We ran r²SCAN on tetragonal W2FeB2 (space group P4/mbm, #127) and found that its volume is 10.5 Å^3/atom. When rhombohedral Gd2Ir3Zn (space group R-3m, #166) is calculated with r²SCAN, the volume is 18.0 Å^3/atom. When rhombohedral RbLuO2 (space group R-3m, #166) is calculated with r²SCAN, the volume is 16.2 Å^3/atom. When it is measured, the volume is 15.98 Å³/atom (diffraction). When Bi2AsS2 (space group C2/m) is calculated with r²SCAN+D4, the volume is 25.9 Å^3/atom. We ran r²SCAN on orthorhombic SrTaO2N (space group Ima2, #46) and found that its volume is 13.1 Å^3/atom. When orthorhombic Cu2ZnSiS2Se2 (space group Fmm2, #42) ((001)-plane biaxial strain: -3%) is calculated with r²SCAN, the volume is 18.9 Å^3/atom. We ran r²SCAN+rVV10 on monoclinic C6H8N4S (space group C2/c, #15) and found that its volume is 9.3 Å^3/atom. Measurements on it find a volume of 9.95 Å³/atom (293 K, diffraction). When orthorhombic LiMnPO4 (space group I212121, #24) is calculated with r²SCAN+U, the volume is 11.4 Å^3/atom. In the lab, LiMnPO4 (Pnma) shows a volume of 10.81 Å³/atom (diffraction). We ran r²SCAN on orthorhombic La4PdGe3 (space group Pmm2, #25) and found that its volume is 27.0 Å^3/atom. When tetragonal Rh2CoSn (space group I4/mmm, #139) is calculated with r²SCAN, the volume is 14.7 Å^3/atom. We ran r²SCAN on beta-NaN3 (initial structure: R-3m) and found that its volume is 14.2 Å^3/atom. We ran MS2 on Ta3N5 (space group Cmcm) and found that its volume is 12.7 Å^3/atom. In experiments on it, the volume is 12.73 Å³/atom (diffraction).